Computed values

* lutetium tantalate [I4₁md, tetragonal]: DFT-HSE06 mean atomic volume 12.8 Å³/atom; vs experiment: LuTaO4 (P2/c): volume 11.92 Å³/atom (diffraction)
* europium diselenide [I4/mcm, tetragonal]: r2SCAN+D4 mean atomic volume 25.8 Å³/atom
* RuCu₃O₄ [P1̄, triclinic]: DFT-r2SCAN mean atomic volume 11.4 Å³/atom
* Pd₇Se₂ [P2₁/c, monoclinic]: DFT-r2SCAN mean atomic volume 15.8 Å³/atom; vs experiment: volume 15.45 Å³/atom (diffraction)
* Ga₄As₂PSb [I4̄, tetragonal]: AM05 mean atomic volume 23.5 Å³/atom
* Cu₃Ni [Pmmm, orthorhombic]: MACE-MPA-0 (machine-learned potential) mean atomic volume 11.7 Å³/atom
* TiTaFe2 [P4/mmm]: DFT-r2SCAN mean atomic volume 13.8 Å³/atom
* Al₂GaP₂As [I4̄m2, tetragonal], +1.5% equibiaxial strain in (001): mBEEF mean atomic volume 21.5 Å³/atom
* Al₃Au₅ [Cmmm, orthorhombic]: SG4 mean atomic volume 16.1 Å³/atom
* TiW2B2 [P4/mbm]: DFT-r2SCAN mean atomic volume 11.2 Å³/atom
* Al₂NiCr [P4/mmm, tetragonal]: DFT-r2SCAN mean atomic volume 12.9 Å³/atom
* HfZrTa2Ge2 [I4mm], +1% uniaxial strain along [110]: DFT-HSE06 mean atomic volume 18.5 Å³/atom